DFT results

When ordered Cd₀.₅Zn₀.₅GeSb₂ (space group I4̄) is calculated with DFT-HSE06 (remark: doubtful: the gap is so narrow that the bands may be inverted), the hole mass (harmonic mean over directions) is 0.044 m_e.
We ran r2SCAN+rVV10 on BiInO₃(100) with a Co₂Si(101) overlayer (remark: this method failed a lab check: work of separation) and found that its work of separation is 2.12 J/m².
When the Mg-Mo-Ni compound MgMoNi₆ (space group P4/mmm) is calculated with DFT-r2SCAN, the field gradient Vzz (Mg) is 0.15 ×10²¹ V/m², the field gradient's asymmetry (Mg) is 0.00, the quadrupole coupling size (Mg) is 0.715 MHz, the highest NQR line (Mg) is 0.215 MHz, the field gradient Vzz (Mo) is 2.04 ×10²¹ V/m² and the field gradient's asymmetry (Mo) is 0.00.
We ran r2SCAN+rVV10 on TiTe2 (space group R-3m) (remark: elastically unstable) and found that its elastic constant (C11) is 71.0 GPa, its elastic constant (C12) is 17.7 GPa, its elastic constant (C13) is 8.0 GPa, its elastic constant (C33) is 27.9 GPa, its elastic constant (C44) is -6.2 GPa and its elastic constant (C14) is 1.1 GPa.
We ran PBE0 on a complex of a S substitutional on O and a Zr substitutional on Si in alpha-quartz SiO₂ (space group P3₂21) (remark: the host may rearrange around S_O–Zr_Si(+2); S_O(+2) may not be converged; the host may rearrange around S_O(+2)) and found that its binding energy (positive if they attract) (S_O(+2) + Zr_Si(0) → S_O–Zr_Si(+2)) is 2.22 eV.
We ran MACE-MPA-0 (machine-learned potential) on MgY2Rh2 (space group Immm) and found that its lowest optical phonon at the zone centre (negative if imaginary) is 90.65 cm⁻¹.
We ran r2SCAN shifted to the HSE06 gap on CsClO₂ (space group Cmcm) and found that its refractive index at long wavelengths is 1.63, its electronic permittivity is 2.64, its refractive index at 589 nm is 1.64, its birefringence at long wavelengths is 0.240, its birefringence at 589 nm is 0.254 and its Abbe number is 50.
When amorphous Ge36As30Te34 is calculated with r2SCAN+rVV10 (remark: a learned potential made the glass), the density is 5.293 g/cm³, the Young's modulus is 31.675 GPa, the mean coordination is 3.033, the mean bond length is 2.586 Å and the formation energy is 0.079 eV/atom.
We ran DFT-HSE06 on Hf₂CSi (space group P6₃/mmc) and found that its lowest optical phonon at the zone centre (negative if imaginary) is 64.79 cm⁻¹.
When the sodium manganese chromium sulfide Na₃MnCr₂S₆ (space group C2/m) is calculated with r2SCAN shifted to the HSE06 gap, the refractive index at 589 nm (nearly perpendicular to the ab plane) is 2.48, the refractive index at 589 nm (along b) is 3.02 and the refractive index at 589 nm (at 7° from a) is 3.21.
When YAlSi (space group I41md) is calculated with DFT-r2SCAN, the plasma frequency is 1.30 eV, the rms Fermi velocity is 4.72 ×10⁵ m/s, the resistivity times mean free path is 148 ×10⁻¹⁶ Ω m², the lowest plasma frequency is 1.03 eV, the highest plasma frequency is 1.42 eV and the resistivity times mean free path along best axis is 131 ×10⁻¹⁶ Ω m².
We ran DFT-PBEsol on LaSm5IrSe2 (space group Amm2) and found that its density is 8.868 g/cm³, its mean distance to the nearest neighbour is 3.019 Å, its lattice constant a is 3.999 Å, its lattice constant b is 14.27 Å, its lattice constant c is 8.144 Å and its mean distance from the Sm site to its first shell of neighbours is 3.082 Å.
When the Mg-Pt-Al compound MgPt₂Al (space group P4/mmm) is calculated with DFT-r2SCAN, the elastic constant C13 is 129.6 GPa, the elastic constant C33 is 223.1 GPa, the elastic constant C44 is 81.89 GPa, the Poisson's ratio (Hill average) is 0.311, the longitudinal speed of sound in a polycrystal is 4.561 km/s and the transverse speed of sound in a polycrystal is 2.389 km/s.
We ran DFT-r2SCAN on the Cu-Ag compound Cu₇Ag (space group P1̄) (remark: metallic, and in good metals electrons carry most of the heat) and found that its bulk over shear modulus is 3.10, its longitudinal sound speed is 4.81 km/s, its transverse sound speed is 2.28 km/s, its mean sound speed is 2.57 km/s, its Debye temperature is 332 K and its minimum lattice thermal conductivity is 0.98 W/(m K).
When inverse Heusler Mn2CoAl (space group F-43m) is calculated with DFT-PBEsol (remark: doubtful), the magnetic moment is 0.5 μB per atom. Experiment gives it a saturation moment per atom of 0.515 μB (polycrystal, 5 K, SQUID VSM magnetisation).
We ran DFT-r2SCAN on the sodium praseodymium ruthenium oxide NaPr₂RuO₆ (space group P2₁/c) and found that its elastic constant (C11) is 193 GPa, its elastic constant (C12) is 101 GPa, its elastic constant (C13) is 76.1 GPa, its elastic constant (C22) is 189 GPa, its elastic constant (C23) is 85.5 GPa and its elastic constant (C33) is 203 GPa.